DFT results

Task: estimate the r2SCAN meta-GGA result for the (111) surface of Sc2Ni (Fd-3m) (ending in half a plane of Sc over 3 Sc).
Answer: work function φ 2.8 eV

Task: estimate the r2SCAN meta-GGA result for a (100)-oriented surface of AgIn (No. 11) (6.5 Å slab).
Answer: work function φ 4.0 eV

Q: What does r2SCAN meta-GGA give for the (0001) surface of hcp Al (P63/mmc) (ending in Al over Al)?
A: The work function φ is 4.0 eV.
As measured, Al (Fm-3m) has a work function of 4.2 eV (approximate).

Task: estimate the r2SCAN meta-GGA result for a (10-12)-oriented surface of Ti3C2P (No. 194).
Answer: work function φ 3.5 eV

Q: What does r2SCAN meta-GGA give for the (021) surface of CaBi2O5 (Cmcm) (ending in half a plane of O over Ca)?
A: The work function φ is 5.3 eV.

Q: What does optPBE-vdW give for a (001)-oriented surface of La2BiTe (No. 141) (9.7 Å slab) (remark: doubtful)?
A: The work function φ is 3.3 eV.

Task: estimate the r2SCAN meta-GGA result for a (010)-oriented surface of Cu2ZnSnSe2S2 (No. 42) (ZnSnS2-terminated, with Se beneath).
Answer: work function φ 5.3 eV

Q: What does r2SCAN meta-GGA give for a (110)-oriented surface of rock-salt NbC (No. 225) (terminated by a half layer of NbC, with NbC beneath)?
A: The work function φ is 3.6 eV.
When NbC (Fm-3m) is measured, the work function is 4.1 eV.

Task: estimate the r2SCAN meta-GGA result for the (011) surface of Ca2RhPtZn (Imm2) (ending in Zn over Rh).
Answer: work function φ 4.0 eV

Q: What does r2SCAN+rVV10 give for a (211)-oriented surface of Cr3N2 (No. 139)?
A: The work function φ is 4.0 eV.

Task: estimate the BEEF-vdW result for a (10-10)-oriented surface of CoCuSn6 (No. 148) (3.5 Å slab).
Answer: work function φ 4.5 eV

Task: estimate the r2SCAN meta-GGA result for the (100) surface of Ta8Mn (I4/mmm) (no spin).
Answer: work function φ 3.9 eV

Task: estimate the r2SCAN meta-GGA result for a (101)-oriented surface of Zn2SnSiAs4 (No. 82) (terminated by a half layer of Zn, with As beneath).
Answer: work function φ 4.8 eV

Q: What does r2SCAN+rVV10 give for a (10-14)-oriented surface of LaCu3 (No. 166)?
A: The work function φ is 3.1 eV.

Q: What does r2SCAN meta-GGA give for the (103) surface of Na2Ti2Sb2O (I4/mmm) (ending in TiO over Sb)?
A: The work function φ is 3.2 eV.

Q: What does DFT (PBEsol) give for a (110)-oriented surface of VIrBe4 (No. 216)?
A: The work function φ is 4.6 eV.